Calculations on Mn4GeSe8 (R-3m) with DFT (r2SCAN) yield a magnetic moment per atom of 1.08 μ_B/atom. Calculations on Na2LiP (P63/mmc) with DFT (PBEsol) (remark: doubtful) yield a static k value of 12.6. Calculations on the TaP(101)/CuGaO₂(112̄0) interface with r2SCAN+rVV10 yield a minimum atom–atom distance between film and substrate of 1.72 Å and an interface dipole Δ of 0.96 eV. With DFT (r2SCAN), we obtain for zinc blende SnGe a K_0 of 55 GPa. Calculations on rubidium potassium silver fluoride (RbK₄Ag₃F₁₂) (Im3̄) with hybrid DFT (HSE06) yield a maximum magnitude of the atomic-sphere moment μ(Ag) of 0.41 μ_B. Calculations on ZrCuSiP (P4/nmm) with DFT (r2SCAN) yield a one-dimensional r.m.s. amplitude of vibration of zirconium atoms at 298 K of 0.057 Å, a one-dimensional r.m.s. amplitude of vibration of copper atoms at 298 K of 0.083 Å, a one-dimensional r.m.s. amplitude of vibration of silicon atoms at 298 K of 0.067 Å and a one-dimensional r.m.s. amplitude of vibration of phosphorus atoms at 298 K of 0.067 Å. Calculations on intermetallic Ag₄Au₄In (I4/mmm) with DFT (r2SCAN) yield a L* of 90, a color coordinate a* of 1, a b* of 16 and a C* (CIELAB color) of 16. Calculations on zinc platinum fluoride (ZnPtF₆) (R3̄) (at T = 600 K) with DFT (r2SCAN) yield a frequency below which phonons contribute 50% of κ_L in 100 nm grains of 61 1/cm and a frequency below which phonons contribute 90% of κ_L in 100 nm grains of 154 1/cm. With DFT (r2SCAN), we obtain for Zr₃RhPt₂ZnIn₂ (Amm2) a calculated band-gap energy (incl. SOC) of 0.00 eV. Calculations on UTeO₆ (P2₁/c) with DFT (r2SCAN) yield a main component V_zz of the EFG tensor at U of -8.21 ×10²¹ V/m², an asymmetry parameter of the electric field gradient at U of 0.25, a main component V_zz of the EFG tensor at Te of 0.47 ×10²¹ V/m² and an asymmetry parameter of the electric field gradient at Te of 0.96. With r2SCAN+rVV10, we obtain for a Cu interstitial in lithium lead mercury telluride (Li₂PbHgTe₄) (I4̄2m) (remark: with one Li atom pushed out of its site, may include the filling of a band) a binding energy of a single interstitial Cu atom of 0.23 eV. With r2SCAN+rVV10, we obtain for C₆H₁₂Li₂O₁₂S₂ (P1̄) an enthalpy of formation of -1.01 eV/atom. Calculations on intermetallic SrYMg₂Ni₈ (R3m) with DFT (r2SCAN) yield a shortest Ni–Ni bond length of 2.42 Å, a closest Mg–Ni contact distance of 2.85 Å, a closest Y–Ni contact distance of 2.86 Å and a closest Sr–Ni contact distance of 2.91 Å. Calculations on nickel palladium selenide (Ni₂PdSe₂) (I4/mmm) with DFT (r2SCAN) yield a 3d-projected electron count per Ni site in the occupied bands of 8.8, a Ni 3d-band center vs. E_F (occupied states) of -2.05 eV, a 4d-projected electron count per Pd site in the occupied bands of 9.3, a Pd 4d-band center vs. E_F (occupied states) of -2.77 eV, a 4p-projected electron count per Se site in the occupied bands of 4.5 and a Se 4p-band center vs. E_F (occupied states) of -4.78 eV. Calculations on SiC (R3m) with DFT (r2SCAN) yield a cell volume per atom of 10.3 Å^3/atom. Measurements on SiC (P3m1) find a volume of 10.33 Å³/atom (diffraction). With DFT (r2SCAN), we obtain for FePdPt (C2/m) a D_calc of 13.74 g/cm³, an energy above the lowest-energy combination of other phases of 7 meV atom⁻¹, an atomization energy per atom of 5.06 eV/atom and a DOS(E_F) of 0.54 per eV per atom.